| Formula | Symmetry | Case | measured | Functional | Remark | Result |
|---|---|---|---|---|---|---|
| orthorhombic Ca<sub>3</sub>InP<sub>3</sub> | Pnma, orthorhombic | point defect In<sub>P</sub>, 4c position, (x, y, z) = (0.05, 0.25, 0.37) | - | HSE06 | further charges may be stable | ε(1-/2-) − E<sub>v</sub> 1.46 eV; E<sub>c</sub> − ε(1-/2-) 0.21 eV |
| triclinic Cu<sub>2</sub>ZnSnSeS<sub>3</sub> | P1, triclinic | - | - | r2SCAN | - | crystallographic density D<sub>x</sub> 4.89 g/cm³; E<sub>compound</sub> − E<sub>competing</sub> phases 13 meV/atom |
| LiCrGe<sub>2</sub>O<sub>6</sub> pyroxene | - | - | - | revPBE+D3 | - | formation enthalpy -1.77 eV/atom |
| orthorhombic ordered ScCu<sub>2</sub>Al<sub>0.5</sub>Ga<sub>2.5</sub> | Cmmm, orthorhombic | - | - | r2SCAN | - | mean separation ⟨d⟩ between gallium and its 8 closest neighbors 2.537 Å |
| Nb3MoAs6 | Cm | at 12 GPa | - | r2SCAN+rVV10 | - | average DOS within approximately ±0.2 eV of the Fermi level 0.300 states/eV per atom |
| Ni2B | P63/mmc | - | Ni2B (I4/mcm): volume 8.82 Å³/atom (diffraction) | SevenNet-0 (machine-learned potential) | - | mean atomic volume 9.4 Å³/atom |
| KSrTiBr6 | Cc | - | - | HSE06 | - | theoretical bandgap 2.64 eV |
| tetragonal LaNiPdSbAs | P4/nmm, tetragonal | - | - | r2SCAN | - | reflectivity at 450 nm 43 %; reflectivity at 550 nm 47 %; reflectivity at 633 nm 48 %; reflectivity at 650 nm 48 % |
| monoclinic MgZr<sub>2</sub>Pd<sub>2</sub>Zn<sub>2</sub> | C2/m, monoclinic | - | - | r2SCAN | - | magnitude of the Zr quadrupole coupling constant 10.2 MHz; highest nuclear quadrupole resonance frequency of zirconium 2.95 MHz; Pd-site V<sub>zz</sub> 4.70 ×10²¹ V/m²; EFG asymmetry parameter η at the Pd site 0.56; magnitude of the Pd quadrupole coupling constant 75.0 MHz; highest nuclear quadrupole resonance frequency of palladium 21.4 MHz |
| monoclinic AgInSeS | Cc, monoclinic | point defect N<sub>Se</sub>, under the most favorable growth conditions for the defect | - | r2SCAN+rVV10 with HSE06 band edges | - | defect formation energy at the valence band maximum (q = +1) 4.49 eV; defect formation energy at the valence band maximum (q = 0) 3.71 eV; defect formation energy at the valence band maximum (q = -1) 4.19 eV |
| monoclinic Sr<sub>6</sub>TeS<sub>4</sub>Se | C2/m, monoclinic | at p = 1 GPa | - | PBEsol | doubtful | effective mass of electrons 0.39 mₑ |
| KZnB3O6 | P-1 | - | - | r2SCAN shifted to the HSE06 gap | - | threshold energy for direct absorption of 1 per micrometer 6.76 eV; theoretical excess of the optical onset over the energy gap 0.35 eV; threshold energy for direct absorption of 10 per micrometer 7.81 eV; direct absorption coefficient at 589 nm 0.00 per μm; ideal solar conversion efficiency of a 0.5 micron thick PV cell without phonon-assisted absorption 0.0 % |
| tetragonal Rb<sub>2</sub>AmP<sub>4</sub>O<sub>12</sub> | I-4, tetragonal | - | - | r2SCAN | - | E<sub>VBM</sub> − E<sub>VBM</sub>(opposite spin) 5.66 eV; energy of the other spin channel's band edge above the conduction band minimum 0.11 eV |
| Cs2NaAsO4 | P2_1/m | T/K = 300 | - | r2SCAN | - | median mean free path Λ of thermal energy carriers 13 nm; median v<sub>g</sub> of heat-carrying phonons 1.8 km/s; median relaxation time of heat-carrying phonons 6.5 ps |
| tetragonal (NH<sub>4</sub>)<sub>2</sub>VO(P<sub>2</sub>O<sub>7</sub>) | P4bm, tetragonal | - | - | r2SCAN+U+rVV10 | - | mean V spin magnetic moment including the spin polarization it induces 1 μB |
| monoclinic SrCoPoO<sub>5</sub> | C2/c, monoclinic | - | - | r2SCAN+U | - | net magnetization 0.00 μB per atom |
| orthorhombic LaMg<sub>5</sub>Ni | Cmcm, orthorhombic | - | - | r2SCAN | - | width of the hyperbolic frequency range 0.00 eV; avg. Im ε<sub>inter</sub> for λ from 800 to 2500 nm 56 |
| P63/mmc InGaO3(0001) on F-43m BAs(111)B | - | - | - | r2SCAN+rVV10 | - | work per unit area to separate the interface into two free surfaces 2.54 J/m²; shortest interatomic distance across the interface 1.34 Å; interface dipole -1.30 eV |
| trigonal AgVTeO<sub>6</sub> | P-31c, trigonal | - | - | HSE06 + SOC | - | thermopower S (undoped, a direction, 600 K) -539 μV/K; thermopower S (undoped, a direction, 900 K) -424 μV/K; intrinsic Seebeck coefficient along the c axis at 600 K 941 μV/K; intrinsic Seebeck coefficient along the c axis at 900 K 730 μV/K |
| tetragonal NbVCu<sub>2</sub>Ge<sub>4</sub> | P4mm, tetragonal | - | - | r2SCAN | - | maximum local spin magnetic moment μ<sub>spin</sub> within a sphere 0.25 μB |
| Cu<sub>3</sub>Au(111)–WSi<sub>2</sub>(001) interface | - | - | - | r2SCAN+rVV10 | - | reversible work per unit area to separate the interface into two free surfaces 3.12 J/m²; W<sub>ad</sub> (capped at 2γ_metal) 3.12 J/m²; wetting angle 23 °; interface spacing 1.80 Å |
| monoclinic MgZn<sub>2</sub>Te<sub>3</sub> | Cc, monoclinic | point defect V<sub>Zn</sub>, Wyckoff site 4a, x = 0.0, y = 0.25, z = 0.5 | - | HSE06 | - | ε(1-/2-) − E<sub>v</sub> 0.77 eV; E<sub>c</sub> − ε(1-/2-) 1.82 eV |
| monoclinic ordered Mg<sub>0.2</sub>Cd<sub>0.4</sub>Hg<sub>0.4</sub>S | C2/m, monoclinic | - | - | PET-OMAD-S (machine-learned potential) | - | mean atomic volume 19.6 Å³/atom |
| junction between BiScO<sub>3</sub> and SrSnO<sub>3</sub>, (001) orientation, at the in-plane lattice constant of SrSnO<sub>3</sub> | - | - | - | a dielectric-dependent hybrid + SOC | this method failed a lab check: barrier for electrons | barrier height for electrons going from BiScO<sub>3</sub> to SrSnO<sub>3</sub> -0.547 eV |